Q: What does PET-OMat-S (machine-learned potential) give for the Mg-Au-In compound MgAu2In in Fm-3m, #225 (remark: without LO-TO splitting)?
A: The ω_max(Γ) is 183 cm-1.

Q: What does LDA give for the Pd-Zn compound PdZn2 in Fm-3m, #225 (lattice parameters set to PdAl2 values) (remark: without LO-TO splitting)?
A: The ω_max(Γ) is 186 cm-1.

Task: estimate the r²SCAN result for SrWO4 (strontium tungsten oxide) in Cmc2_1, #36 (remark: has imaginary modes; without LO-TO splitting).
Answer: ω_max(Γ) 885 cm-1
In the lab, SrWO4 (I41/a) shows a highest zone-centre phonon of 921 cm⁻¹ (room-temperature Raman scattering).

Task: estimate the r2SCAN+U result for orthorhombic perovskite CaCrO3 (remark: without LO-TO splitting).
Answer: ω_max(Γ) 791 cm-1

Q: What does r²SCAN give for Ta2Al in P-62m (remark: without LO-TO splitting)?
A: The ω_max(Γ) is 337 cm-1.

Task: estimate the r2SCAN+rVV10 result for TlPbYCl6 in P-31c (remark: has imaginary modes; without LO-TO splitting).
Answer: ω_max(Γ) 275 cm-1

Q: What does r2SCAN+U give for zircon-type PrCrO4 (remark: has imaginary modes; without LO-TO splitting)?
A: The ω_max(Γ) is 879 cm-1.

Task: estimate the r²SCAN result for the Nb-Ni compound Nb5Ni in Cmmm, #65 ((001) plane strained biaxially by -2%) (remark: without LO-TO splitting).
Answer: ω_max(Γ) 251 cm-1

Task: estimate the GGA-PBEsol result for Pb3Sn2S2Se3 in R3m (remark: without LO-TO splitting).
Answer: ω_max(Γ) 219 cm-1

Q: What does RPBE give for tetragonal SrMoO4 (remark: without LO-TO splitting)?
A: The ω_max(Γ) is 861 cm-1.
As measured, it has a highest zone-centre phonon of 886 cm⁻¹ (powder, FT-Raman).

Q: What does GGA-PBEsol give for CuMg2GaS4 (copper magnesium gallium sulfide) in I-4, #82 (remark: without LO-TO splitting)?
A: The ω_max(Γ) is 357 cm-1.

Q: What does HSE06+D3(BJ) give for Al4S4TeSe in Cm (-4.5% biaxial strain in the (100) plane) (remark: without LO-TO splitting)?
A: The ω_max(Γ) is 557 cm-1.

Task: estimate the WC result for MgCd2As2 (magnesium cadmium arsenide) in P-3m1, #164 (remark: without LO-TO splitting).
Answer: ω_max(Γ) 212 cm-1

Q: What does r²SCAN give for NbO-type WN (remark: without LO-TO splitting)?
A: The ω_max(Γ) is 594 cm-1.

Task: estimate the PET-MAD-S 1.6 (machine-learned potential) result for CdSe in P21/m (at 1.5 GPa) (remark: without LO-TO splitting).
Answer: ω_max(Γ) 238 cm-1

Q: What does GGA-PBEsol give for YAl2S3 (yttrium aluminum sulfide) in P-3m1, #164 (remark: without LO-TO splitting)?
A: The ω_max(Γ) is 343 cm-1.